Calculated properties

| compound | symmetry | system | functional | K0 [GPa] | lab value |
|---|---|---|---|---|---|
| Ca₂CdSO₆ | No. 148 | - | DFT-PBEsol | 140 | - |
| Nb₂Pb | No. 139 | - | DFT (r2SCAN) | 149 | - |
| W₂O₅ | No. 10 | - | r2SCAN+U | 213 | - |
| scheelite HfGeO₄ | - | - | DFT-PBEsol | 231 | bulk modulus 242 GPa (high-pressure angle-dispersive powder X-ray diffraction) |
| InPS | No. 11 | - | DFT-PBEsol | 68 | - |
| Sc2TiC2Bi2 | R-3m | - | r2SCAN+D4 | 66 | - |
| Y6GaAs2Se3 | C2/m | - | DFT (r2SCAN) | 75 | - |
| AgBiF₄ | No. 123 | - | DFT (r2SCAN) | 81 | - |
| Gd(CN₂)Cl | No. 11 | - | DFT (r2SCAN) | 89 | - |
| Mg3Pd12In | P4/mmm | - | DFT (r2SCAN) | 148 | - |
| VIr₃ | No. 221 | pressurized to 2 GPa | HISS+SOC | 392 | - |
| Mg2Au | Pnma | - | DFT (r2SCAN) | 62 | - |
| LiMoS₂ | No. 2 | - | DFT (r2SCAN) | 87 | - |
| ZrSeTe | No. 12 | - | r2SCAN+rVV10 | 28 | - |
| PbMg₂O₄ | No. 74 | - | DFT (r2SCAN) | 131 | - |
| RhHf₂N₂ | No. 139 | - | DFT (r2SCAN) | 269 | - |